## Pd3SrBa7 (space group Cm)
r²SCAN+rVV10 results
E_hull: 8 meV per atom
cohesive energy: 3.15 eV atom⁻¹
D(E_F): 0.49 per eV per atom
bare Sommerfeld coefficient: 12.6 mJ/(mol K²)
ρ_calc: 4.31 g/cc

## Y8GeP3Te3 (space group R-3m)
r²SCAN+rVV10 results
E_hull: 69 meV per atom
cohesive energy: 5.37 eV atom⁻¹
D(E_F): 0.42 per eV per atom
bare Sommerfeld coefficient: 14.8 mJ/(mol K²)
ρ_calc: 5.16 g/cc
SOC-corrected formation energy: -1.566 eV atom⁻¹

## Ga3Ru2Ca (space group P6/mmm)
r²SCAN results
E_hull: 50 meV per atom
cohesive energy: 4.26 eV atom⁻¹
D(E_F): 0.45 per eV per atom
bare Sommerfeld coefficient: 6.30 mJ/(mol K²)
ρ_calc: 7.20 g/cc

## PtRhSr2N (space group P4/mmm)
r²SCAN results
E_hull: 71 meV per atom
cohesive energy: 4.58 eV atom⁻¹
D(E_F): 0.18 per eV per atom
bare Sommerfeld coefficient: 2.15 mJ/(mol K²)
ρ_calc: 7.59 g/cc
SOC-corrected formation energy: -0.651 eV atom⁻¹

## IrFe3Sc2 (space group R-3m)
r²SCAN results
E_hull: 0.0 meV per atom
cohesive energy: 5.34 eV atom⁻¹
D(E_F): 0.38 per eV per atom
bare Sommerfeld coefficient: 5.40 mJ/(mol K²)
ρ_calc: 8.15 g/cc
SOC-corrected formation energy: -0.480 eV atom⁻¹

## SnTl2Ce (space group P4/mmm)
r²SCAN results
E_hull: 0.0 meV per atom
cohesive energy: 3.29 eV atom⁻¹
D(E_F): 0.70 per eV per atom
bare Sommerfeld coefficient: 6.56 mJ/(mol K²)
ρ_calc: 10.04 g/cc
SOC-corrected formation energy: -0.466 eV atom⁻¹

## Fe4LaB (space group P6/mmm)
r²SCAN results
E_hull: 105 meV per atom
cohesive energy: 4.82 eV atom⁻¹
D(E_F): 0.59 per eV per atom
bare Sommerfeld coefficient: 8.34 mJ/(mol K²)
ρ_calc: 7.35 g/cc

## MnNdB4 (space group Pbam)
r²SCAN results
E_hull: 36 meV per atom
D(E_F): 0.26 per eV per atom
bare Sommerfeld coefficient: 3.60 mJ/(mol K²)
ρ_calc: 6.40 g/cc
M_tot (excl. 4f): 0.00 μB per formula unit

## Yb2SbI (space group R-3m)
r²SCAN+rVV10 results
E_hull: 34 meV per atom
cohesive energy: 3.55 eV atom⁻¹
D(E_F): 0.48 per eV per atom
bare Sommerfeld coefficient: 4.48 mJ/(mol K²)
ρ_calc: 7.79 g/cc
SOC-corrected formation energy: -1.332 eV atom⁻¹

## SnIrLa2 (space group Cmcm)
r²SCAN results
E_hull: 59 meV per atom
cohesive energy: 5.38 eV atom⁻¹
D(E_F): 0.50 per eV per atom
bare Sommerfeld coefficient: 4.72 mJ/(mol K²)
ρ_calc: 8.47 g/cc
SOC-corrected formation energy: -0.804 eV atom⁻¹

## YbPtGe (space group Pnma)
r²SCAN results
E_hull: 6 meV per atom
cohesive energy: 4.96 eV atom⁻¹
D(E_F): 0.96 per eV per atom
bare Sommerfeld coefficient: 6.78 mJ/(mol K²)
ρ_calc: 12.77 g/cc
SOC-corrected formation energy: -1.112 eV atom⁻¹
experimental value: Sommerfeld coefficient 209.1 mJ/(mol K²) (in the ferromagnetic state, from the specific heat, on a single crystal)

## AlNi9Cr2 (space group P4/mmm)
r²SCAN results
E_hull: 16 meV per atom
cohesive energy: 4.50 eV atom⁻¹
D(E_F): 0.98 per eV per atom
bare Sommerfeld coefficient: 27.7 mJ/(mol K²)
ρ_calc: 8.32 g/cc

## Ni3Cu4Zn (space group C2/m)
r²SCAN results
E_hull: 46 meV per atom
cohesive energy: 3.89 eV atom⁻¹
D(E_F): 0.47 per eV per atom
bare Sommerfeld coefficient: 8.88 mJ/(mol K²)
ρ_calc: 9.19 g/cc

## Au6Ca2Ba (space group Immm)
r²SCAN results
E_hull: 73 meV per atom
cohesive energy: 3.68 eV atom⁻¹
D(E_F): 0.25 per eV per atom
bare Sommerfeld coefficient: 5.31 mJ/(mol K²)
ρ_calc: 10.42 g/cc
SOC-corrected formation energy: -0.694 eV atom⁻¹

## Ti5Ge (space group P-62m)
r²SCAN results
E_hull: 105 meV per atom
cohesive energy: 4.78 eV atom⁻¹
D(E_F): 0.87 per eV per atom
bare Sommerfeld coefficient: 12.30 mJ/(mol K²)
ρ_calc: 5.22 g/cc

## Ir2NiHf (space group P4/mmm)
r²SCAN results
E_hull: 13 meV per atom
cohesive energy: 7.04 eV atom⁻¹
D(E_F): 0.64 per eV per atom
bare Sommerfeld coefficient: 6.04 mJ/(mol K²)
ρ_calc: 17.75 g/cc
SOC-corrected formation energy: -0.724 eV atom⁻¹

## CaCu5-type LaCu5 (space group P6/mmm)
r²SCAN results
E_hull: 0.0 meV per atom
cohesive energy: 4.04 eV atom⁻¹
D(E_F): 0.61 per eV per atom
bare Sommerfeld coefficient: 8.70 mJ/(mol K²)
ρ_calc: 8.13 g/cc
experimental value: Sommerfeld coefficient 14.4 mJ/(mol K²) (Haucke compound, polycrystal, low-temperature calorimetry)

## BiPt4Sr2As3 (space group P-4m2)
r²SCAN results
E_hull: 130 meV per atom
cohesive energy: 4.45 eV atom⁻¹
D(E_F): 0.47 per eV per atom
bare Sommerfeld coefficient: 11.0 mJ/(mol K²)
ρ_calc: 10.8 g/cc
SOC-corrected formation energy: -0.695 eV atom⁻¹

## Sb4O6I (space group C2/m)
r²SCAN+rVV10 results
E_hull: 97 meV per atom
cohesive energy: 3.97 eV atom⁻¹
D(E_F): 0.25 per eV per atom
bare Sommerfeld coefficient: 6.6 mJ/(mol K²)
ρ_calc: 5.84 g/cc
SOC-corrected formation energy: -1.257 eV atom⁻¹

## Mo3W3B4 (space group Amm2)
r²SCAN results
E_hull: 51 meV per atom
cohesive energy: 6.90 eV atom⁻¹
D(E_F): 0.45 per eV per atom
bare Sommerfeld coefficient: 10.5 mJ/(mol K²)
ρ_calc: 12.82 g/cc
SOC-corrected formation energy: -0.335 eV atom⁻¹

## IrScSr2O6 (space group C2/m)
r²SCAN results
E_hull: 0.0 meV per atom
cohesive energy: 5.82 eV atom⁻¹
D(E_F): 0.29 per eV per atom
bare Sommerfeld coefficient: 6.7 mJ/(mol K²)
ρ_calc: 6.64 g/cc
SOC-corrected formation energy: -2.660 eV atom⁻¹

## Y2Pt2Ga3 (space group C2/m)
r²SCAN results
E_hull: 93 meV per atom
cohesive energy: 5.02 eV atom⁻¹
D(E_F): 0.56 per eV per atom
bare Sommerfeld coefficient: 9.24 mJ/(mol K²)
ρ_calc: 9.72 g/cc
SOC-corrected formation energy: -0.992 eV atom⁻¹

## Ti3CoPt2 (space group P4/mmm)
r²SCAN results
E_hull: 55 meV per atom
cohesive energy: 5.77 eV atom⁻¹
D(E_F): 0.84 per eV per atom
bare Sommerfeld coefficient: 11.82 mJ/(mol K²)
ρ_calc: 11.13 g/cc
SOC-corrected formation energy: -0.744 eV atom⁻¹

## RhIrGaAl (space group F-43m)
r²SCAN results
E_hull: 41 meV per atom
cohesive energy: 5.59 eV atom⁻¹
D(E_F): 0.34 per eV per atom
bare Sommerfeld coefficient: 3.24 mJ/(mol K²)
ρ_calc: 12.05 g/cc
SOC-corrected formation energy: -0.826 eV atom⁻¹

## Cs2TeBr (space group Cmcm)
r²SCAN+rVV10 results
E_hull: 128 meV per atom
cohesive energy: 2.84 eV atom⁻¹
D(E_F): 0.09 per eV per atom
bare Sommerfeld coefficient: 0.80 mJ/(mol K²)
ρ_calc: 3.87 g/cc
SOC-corrected formation energy: -1.451 eV atom⁻¹

## Au5Pd4Y (space group C2/m)
r²SCAN results
E_hull: 44 meV per atom
cohesive energy: 4.15 eV atom⁻¹
D(E_F): 0.31 per eV per atom
bare Sommerfeld coefficient: 7.3 mJ/(mol K²)
ρ_calc: 14.36 g/cc
SOC-corrected formation energy: -0.390 eV atom⁻¹

## RhMg2Ge2 (space group C2/m)
r²SCAN results
E_hull: 36 meV per atom
cohesive energy: 3.76 eV atom⁻¹
D(E_F): 0.26 per eV per atom
bare Sommerfeld coefficient: 3.10 mJ/(mol K²)
ρ_calc: 5.55 g/cc

## GaNi2Ac3O9 (space group P-3m1)
r²SCAN+U results
E_hull: 12 meV per atom
D(E_F): 0.09 per eV per atom
bare Sommerfeld coefficient: 3.3 mJ/(mol K²)
ρ_calc: 9.31 g/cc
SOC-corrected formation energy: -2.654 eV atom⁻¹

## ZrInSr2O6 (space group P2_1/c)
r²SCAN results
E_hull: 106 meV per atom
cohesive energy: 5.66 eV atom⁻¹
D(E_F): 0.66 per eV per atom
bare Sommerfeld coefficient: 15.5 mJ/(mol K²)
ρ_calc: 5.64 g/cc

## InZnPtSc (space group F-43m)
r²SCAN results
E_hull: 71 meV per atom
cohesive energy: 4.11 eV atom⁻¹
D(E_F): 0.42 per eV per atom
bare Sommerfeld coefficient: 3.92 mJ/(mol K²)
ρ_calc: 9.95 g/cc
SOC-corrected formation energy: -0.706 eV atom⁻¹

## RhRa4I4 (space group C2/m)
r²SCAN+rVV10 results
E_hull: 39 meV per atom
cohesive energy: 3.41 eV atom⁻¹
D(E_F): 0.27 per eV per atom
bare Sommerfeld coefficient: 5.76 mJ/(mol K²)
ρ_calc: 5.89 g/cc
SOC-corrected formation energy: -1.362 eV atom⁻¹

## Pd4TaTi (space group P4/mmm)
r²SCAN results
E_hull: 13 meV per atom
cohesive energy: 5.39 eV atom⁻¹
D(E_F): 0.33 per eV per atom
bare Sommerfeld coefficient: 4.68 mJ/(mol K²)
ρ_calc: 11.66 g/cc
SOC-corrected formation energy: -0.551 eV atom⁻¹